First-principles data

PBEsol predicts that wurtzite zinc oxide in P6₃mc ((0001) biaxial strain, ε_∥ = -2.25%, ε_⊥ = 0) has a directionally averaged hole effective mass (harmonic mean) of 0.432 m₀, a strain energy per atom of 14.92 meV atom⁻¹ and an average of the two in-plane principal stresses (tension taken as positive) of -7.990 GPa. In the lab, unstrained ZnO (wurtzite, P63mc) shows a hole mass of 0.59 m_e. r²SCAN+rVV10 predicts that Ba2SiSe4 in Pnma has a magnetic moment per atom of 0.0 μ_B/atom. r²SCAN+rVV10 gives ThMg₂Br₆ in P3m1 a magnetic moment per atom of 0.0 μ_B/atom. r²SCAN gives LiCdBO3 in P-6 a crystal density of 4.56 g/cm3, a decomposition energy ΔE_d (compound minus competing phases) of -19 meV atom⁻¹ and an E_coh per atom of 5.04 eV atom⁻¹. Measurements on it find a density of 4.5 g/cm³ (hexagonal, single crystal). r²SCAN gives Al₃La₆LiSe₁₄ in P3 an atomic volume of 26 Å³ per atom. PBE+SOC gives Hf2Ge in I4/mcm (+0.75% biaxial strain in the (001) plane) an electronic DOS in a window of about ±0.2 eV centered on the Fermi energy of 0.404 states/eV per atom. PBEsol predicts that TaHfH₄ in P4/mmm has a maximum-to-minimum directional resistivity ratio of 1.40, a ρ_ph(300 K) along the most conductive axis of 21.32 micro-ohm cm, an electrical resistivity of a square nanowire 8 nm wide at 300 K of 32.3 micro-ohm cm, an electron momentum relaxation time at 300 K (Drude model) of 9.9 fs, a Drude plasma frequency ω_p from PBEsol of 4.58 eV and a resistivity due to phonon scattering at 77 K, calculated with Ziman's formula of 4.79 micro-ohm cm. r²SCAN+U predicts that Mn₁₉MgO₂₀ in Pm has a crystal density of 4.35 g/cm3 and a decomposition energy ΔE_d (compound minus competing phases) of 14 meV atom⁻¹. HSE06 gives cubic rubidium telluride (ε = -3% along [001], all other strain components zero) a theoretical band-gap energy of 2.6 eV. When unstrained Rb2Te (phase not stated) is measured, the band gap is 3.3 eV. HSE06 gives palladium(II) chloride in C2/c a theoretical smallest direct gap of 2.75 eV. PET-MAD-S 1.6 (machine-learned potential) gives NaCl-type barium selenide an atomic volume of 37 Å³ per atom. In the lab, it shows a volume of 35.94 Å³/atom (diffraction). r²SCAN gives TbNiSb in P63/mmc an atomic volume of 21 Å³ per atom. In experiments on TbNiSb (F-43m), the volume is 21.11 Å³/atom (diffraction).